Simulation summary

According to r2SCAN+rVV10, monoclinic SnLi₂Br₄ (C2/m) has a volume of 27.4 Å³ per atom.
According to PBEsol, hexagonal Co₃GdB₂ (P6/mmm) has a volume of 10.6 Å³ per atom. In the lab, it shows a volume of 11.29 Å³/atom (diffraction).
At the r2SCAN level, YbRu4B4 (I41/acd) shows a volume of 11.5 Å³ per atom.
According to r2SCAN, trigonal Al₃YB₂N₆ (P3m1) (at 10 GPa) has a volume of 9.5 Å³ per atom.
At the SevenNet-0+D3(BJ) (machine-learned potential) level, orthorhombic InLaOSe₂ (Aem2) shows a volume of 22.4 Å³ per atom.
According to r2SCAN, CaRhAl5 (P4/mmm) has a volume of 18.1 Å³ per atom.
At the r2SCAN level, rhombohedral PaSc₂CaS₆ (R3) shows a volume of 23.6 Å³ per atom.
According to r2SCAN, tetragonal RuNi₂Mo (I4̄m2) has a volume of 12.5 Å³ per atom.
According to PBEsol, rhombohedral Sn₂Co₃Cr₂ (R3m) (-1% (0001) biaxial strain) has a volume of 13.8 Å³ per atom.
At the r2SCAN level, triclinic NiTeSe₂ (P1) shows a volume of 22.6 Å³ per atom.
At the r2SCAN level, AcGe3 (R-3m) shows a volume of 23.7 Å³ per atom.
According to r2SCAN+rVV10, trigonal Rh₂MgSb₂ (P3m1) (spin-paired calculation) has a volume of 18.7 Å³ per atom.
At the MACE-MPA-0 (machine-learned potential) level, orthorhombic Ca₈N₂Sb₂TeSe (Amm2) shows a volume of 25.6 Å³ per atom.
At the PBEsol level, trigonal Th₂N₂Se (P3̄m1) (under uniaxial strain of -2% in the [11̄00] direction) shows a volume of 19.6 Å³ per atom.
According to r2SCAN, triclinic VTa₄Ti₂ (P1̄) has a volume of 17.3 Å³ per atom.
According to PET-MAD-S 1.6 (machine-learned potential), tetragonal SrRa₄O₅ (I4/m) has a volume of 22.3 Å³ per atom.